First-principles data

orthorhombic F8NiTi (P21212, no. 18), ISPIN = 1 by r2SCAN+rVV10 -> theoretical minimum direct band gap 1.46 eV
orthorhombic F7KSnZr (Pmna, no. 53) by PBE0 -> theoretical minimum direct band gap 6.43 eV, theoretical fundamental gap including spin–orbit effects 6.17 eV, ρ_calc 4.00 g/cm^3, signed distance to the hull of all other phases (positive above) -8 meV per atom
tetragonal BaCl2Hg2O2 (P4/mbm, no. 127) by hybrid DFT (HSE06) -> theoretical minimum direct band gap 3.12 eV, theoretical fundamental gap including spin–orbit effects 2.98 eV, theoretical SOC-corrected minimum direct gap 2.98 eV
TlPu2Cl6 (C2/m) by r2SCAN+U -> theoretical minimum direct band gap 0.16 eV, theoretical fundamental gap including spin–orbit effects 0.25 eV
MnB2O4 (P21/c) by r2SCAN+U -> theoretical minimum direct band gap 4.92 eV
tetragonal Al2BiSb (I-42d, no. 122) by hybrid DFT (HSE06) -> theoretical minimum direct band gap 1.27 eV
rhombohedral Al7F30KSi2 (R-3, no. 148) by hybrid DFT (HSE06) -> theoretical minimum direct band gap 9.47 eV
orthorhombic MgO3Zn2 (Immm, no. 71) by hybrid DFT (HSE06) -> theoretical minimum direct band gap 4.31 eV, theoretical fundamental gap including spin–orbit effects 3.55 eV [expt.: MgO3Zn2 (alloy, P63mc): band gap 3.99 eV (film, optical transmission)]
hexagonal HfS3Sr2 (P63/mmc, no. 194) by hybrid DFT (HSE06) -> theoretical minimum direct band gap 0.71 eV
Sr2AmNbO6 (P21/c) by hybrid DFT (HSE06) -> theoretical minimum direct band gap 2.76 eV
monoclinic C7H6ClNO (P21/c, no. 14) by hybrid DFT (HSE06) -> theoretical minimum direct band gap 3.99 eV, theoretical fundamental gap including spin–orbit effects 3.99 eV
monoclinic C13H10BF2N3 (Cc, no. 9) by hybrid DFT (HSE06) -> theoretical minimum direct band gap 2.38 eV, theoretical fundamental gap including spin–orbit effects 2.35 eV
Na2LaCeSe4 (P2/m) by hybrid DFT (HSE06) -> theoretical minimum direct band gap 2.86 eV
monoclinic bismuth titanate by DFT (r2SCAN) -> theoretical minimum direct band gap 2.88 eV, theoretical fundamental gap including spin–orbit effects 2.65 eV [expt.: Bi4Ti3O12 (phase not stated): band gap 2.9 eV]
monoclinic BaO8PtV2 (C2/m, no. 12) by hybrid DFT (HSE06) -> theoretical minimum direct band gap 3.47 eV, theoretical fundamental gap including spin–orbit effects 3.27 eV, theoretical SOC-corrected minimum direct gap 3.42 eV
trigonal Ba3S2Te (P-3m1, no. 164) by GW (G₀W₀@r2SCAN) -> theoretical minimum direct band gap 3.37 eV, quasiparticle weight at the valence band maximum 0.78, quasiparticle weight at the conduction band minimum 0.81, theoretical fundamental gap including spin–orbit effects 2.79 eV, theoretical SOC-corrected minimum direct gap 3.27 eV
monoclinic Cr2K3P3S12 (P21/c, no. 14) by hybrid DFT (HSE06) -> theoretical minimum direct band gap 3.08 eV
monoclinic tantalum trichloride (C2/m, no. 12) by hybrid DFT (HSE06) -> theoretical minimum direct band gap 1.42 eV
CaCr(CO3)2 (P-1) by hybrid DFT (HSE06) -> theoretical minimum direct band gap 3.77 eV
tetragonal Cd2P4SiSn (I-4, no. 82) by hybrid DFT (HSE06) -> theoretical minimum direct band gap 1.96 eV, theoretical fundamental gap including spin–orbit effects 1.95 eV
monoclinic Cl3F4NbOTe (Cm, no. 8) by hybrid DFT (HSE06) -> theoretical minimum direct band gap 4.93 eV, theoretical fundamental gap including spin–orbit effects 4.69 eV
trigonal AlO3Si (P-31m, no. 162) by hybrid DFT (HSE06) -> theoretical minimum direct band gap 7.20 eV, theoretical fundamental gap including spin–orbit effects 6.82 eV
antifluorite rubidium monoxide (Fm-3m, no. 225) by r2SCANh -> theoretical minimum direct band gap 3.21 eV
C16H12N4O2S (P-1) by hybrid DFT (HSE06) -> theoretical minimum direct band gap 1.25 eV, theoretical fundamental gap including spin–orbit effects 1.25 eV
monoclinic GaIn5S7 (P21/m, no. 11) by hybrid DFT (HSE06) -> theoretical minimum direct band gap 1.12 eV, theoretical fundamental gap including spin–orbit effects 1.12 eV
monoclinic Cl7CsTi2 (P21/m, no. 11) by hybrid DFT (HSE06) -> theoretical minimum direct band gap 2.81 eV
cubic cadmium pyroniobate (Fd-3m, no. 227) by hybrid DFT (HSE06) -> theoretical minimum direct band gap 4.01 eV
orthorhombic germanium monoxide (Pmn21, no. 31) by hybrid DFT (HSE06) -> theoretical minimum direct band gap 2.54 eV, theoretical fundamental gap including spin–orbit effects 1.61 eV
monoclinic DyK3O6Tb2 (C2/m, no. 12) by DFT (r2SCAN) (remark: 4f levels left out) -> theoretical minimum direct band gap 4.57 eV
Dion–Jacobson Nb2O7PrRb (Imma, no. 74) by hybrid DFT (HSE06) (remark: 4f levels left out) -> theoretical minimum direct band gap 3.44 eV
trigonal AcK3O9Pu2 (P3m1, no. 156) by hybrid DFT (HSE06) -> theoretical minimum direct band gap 2.90 eV
monoclinic AlIn2P3 (Cc, no. 9) by hybrid DFT (HSE06) -> theoretical minimum direct band gap 2.21 eV, ρ_calc 4.07 g/cm^3, signed distance to the hull of all other phases (positive above) 5 meV per atom